HfSe2 (P-3m1, no. 164) by HSE06+D3 → calculated direct gap Eg^dir 2.06 eV, bandgap calculated with spin–orbit coupling (SOC) 0.66 eV, mass per unit volume 7.86 g/cm^3, energy relative to competing phases -169 meV atom⁻¹ [experiment: smallest direct gap = 2.02 eV (1T, reflectivity), band gap = 1.13 eV, density = 7.46 g/cm³]
CuAsO3 (Pmma, no. 51) by hybrid DFT (HSE06) → calculated direct gap Eg^dir 1.10 eV
AlPO4 (Fd-3m, no. 227) by hybrid DFT (HSE06) → calculated direct gap Eg^dir 6.77 eV
LiSbTeO6 (R3, no. 146) by hybrid DFT (HSE06) → calculated direct gap Eg^dir 3.23 eV
double perovskite Ca2AlNbO6 by hybrid DFT (HSE06) → calculated direct gap Eg^dir 5.17 eV, bandgap calculated with spin–orbit coupling (SOC) 5.08 eV
Na3Ce2SmS6 (C2/m) by hybrid DFT (HSE06) (remark: 4f levels left out) → calculated direct gap Eg^dir 2.89 eV
RuTeSe (P213) by hybrid DFT (HSE06) → calculated direct gap Eg^dir 1.36 eV
Cd4TeSe3 (Pmm2, no. 25) by hybrid DFT (HSE06) → calculated direct gap Eg^dir 1.28 eV, bandgap calculated with spin–orbit coupling (SOC) 1.14 eV, calculated direct band gap with SOC 1.14 eV